Computed values

[r2SCAN+rVV10] ZnCdBa2S4 [Cm]: formation energy = -1.7 eV/atom
[r2SCAN+rVV10] Mo4S8I [P2/m]: density ρ = 4.63 g/cc, decomposition energy ΔE_d (compound minus competing phases) = 28 meV/atom, crystal binding energy relative to isolated atoms = 4.74 eV/atom, total DOS at the Fermi energy = 0.13 per eV per atom
[DFT (PBEsol)] ReB6 [P-6m2]: formation energy = -0.1 eV/atom
[r2SCAN with spin-orbit coupling in second variation] MnLiTe2 [P-3m1]: r2SCAN orbital moment on the atom with the largest magnetic moment = 0.047 μB
[GW (G0W0 from r2SCAN)] ZnLi2GeO4 [Pc]: calculated VBM–CBM gap = 6.2 eV
[DFT-LDA] YLiTe2 [R-3m]: average volume per atom = 27 Å^3/atom
[r2SCAN+U] MnGeCl4 [Fdd2]: density ρ = 3.07 g/cc, decomposition energy ΔE_d (compound minus competing phases) = 66 meV/atom
[r2SCAN meta-GGA] Pd2B [I41/amd]: average volume per atom = 13 Å^3/atom; vs lab value: Pd2B (Pnnm): volume = 12.47 Å³/atom (diffraction)
[r2SCAN meta-GGA] NiBaSi2(130) surface [Cmcm], no spin: work function Φ = 3.3 eV
[r2SCAN meta-GGA] BeYB [P63/mmc]: average volume per atom = 14 Å^3/atom
[r2SCAN meta-GGA] VOF [Pnma]: formation energy = -2.9 eV/atom
[DFT (PBEsol)] CoP2 [P21/c]: total magnetic moment per atom = 0.0 μB/atom
[r2SCAN meta-GGA] Mo2ZnN [P-6m2]: shear modulus of elasticity = 103 GPa, modulus of elasticity = 269 GPa
[DFT (PBEsol)] rock-salt HfN, +2% uniaxial strain along [001]: ρ(300 K) = 12 μΩ-cm; vs lab value: unstrained HfN (rock-salt, Fm-3m): resistivity = 33 μΩ cm (bulk, approximate)
[DFT (PBEsol)] Cs2CuF4 [I4/mmm]: bandwidth of the frontier d states = 1.81 eV, largest transfer integral within the frontier d-band manifold = 0.315 eV, dimensionality of the network of ions linked by large transfer integrals = 2, variation in orbital energy among the frontier d orbitals = 1.06 eV
[r2SCAN meta-GGA] CoNbB2 [Pnma]: formation energy = -0.6 eV/atom
[r2SCAN+rVV10] NbCsPo3 [P63/mmc]: width of the photon-energy range with indefinite permittivity = 0.00 eV, chroma = 12, L* = 57, CIELAB a* = 4, CIE b* = -11, lowest plasma energy E_p over electric-field directions = 1.38 eV
[r2SCAN+rVV10] V3Ni2Si [Fd-3m]: total magnetic moment per atom = 0.8 μB/atom
[PBE+D3(BJ)] In6TeSe2S3 [Cm], 2D form, 2 layers: cleavage energy E_cl = 0.3 J/m²
[r2SCAN, of the electrons alone, at long wavelengths] sulvanite-type NbCu3Te4: double refraction = 0.000, index of refraction = 3.070
[HSE06@PBE] InBN2 [P-4m2]: calculated direct gap E_g,dir = 1.942 eV
[rev-vdW-DF2] C [R-3m], -4.5% biaxial strain in the (0001) plane: out-of-plane strain normal to (0001) = -1.263 %
[r2SCAN meta-GGA] LaInSb2 [Cmcm]: calculated VBM–CBM gap = 0.0 eV
[r2SCAN meta-GGA] Mn2NaHO2 [Cc]: spin polarisation of the current along its most favourable direction = 0.0 %, largest altermagnetic splitting between spin-up and spin-down bands = 0.00 eV, average altermagnetic spin splitting = 0.000 eV, energy by which the lowest altermagnetic ordering is favored over its best non-AM competitor = -13.9 meV per magnetic atom
[DFT (PBEsol)] Na [P63/mmc] (remark: doubtful): a = 3.681 Å, unit-cell edge length c = 6.037 Å, average nearest-neighbour interatomic distance = 3.681 Å, average distance from Na to its 12 nearest neighbors = 3.686 Å; vs lab value: a = 3.767, c = 6.154 Å (α)
[HSE06 with spin-orbit coupling] HgCs2I4 [P21/m]: difference between the direct and fundamental band gaps (HSE06+SOC) = 0.00 eV, E_g(HSE06) − E_g(HSE06+SOC) = 0.21 eV
[PBE+D3(BJ)] VFeS2Te2 [Cm], 2D form, 2 layers: cleavage energy E_cl = 0.7 J/m²
[HSE06@PBE] chalcopyrite AgGaS2 [I-42d], started as Cc: calculated VBM–CBM gap = 2.2 eV; vs lab value: band gap = 2.75 eV (298 K)
[DD-r2SCANH with spin-orbit coupling] Cu3Li5S4 [P-43m]: minimum direct energy gap less the fundamental gap with the dielectric-dependent hybrid DD-r²SCANH = 0.00 eV
[r2SCAN+rVV10, from the Fermi surface] Mo3V2Si3 [Fmm2]: mean plasma frequency = 2.47 eV
[DFT (PBE)] AgCs [P42/nnm]: density ρ = 3.15 g/cc, decomposition energy ΔE_d (compound minus competing phases) = 184 meV/atom, crystal binding energy relative to isolated atoms = 1.44 eV/atom, total DOS at the Fermi energy = 0.09 per eV per atom
[DFT (PBEsol)] Be2C [Fm-3m], -0.8% biaxial strain in the (001) plane: density ρ = 2.531 g/cc, average nearest-neighbour interatomic distance = 1.857 Å, shortest C nearest-neighbour distance = 1.857 Å, d_max from C to its first coordination shell = 1.857 Å, out-of-plane strain normal to (001) = 0.056 %; vs lab value: unstrained Be2C (Fm-3m): density = 2.42 g/cm³